Measured properties

| compound | unit cell volume, lab-measured |
|---|---|
| NdFe4Cu3O12 (Im-3, 40 atoms per cell, 100 K, diffraction) | 402.4 Å³, or 10.06 Å³ per atom |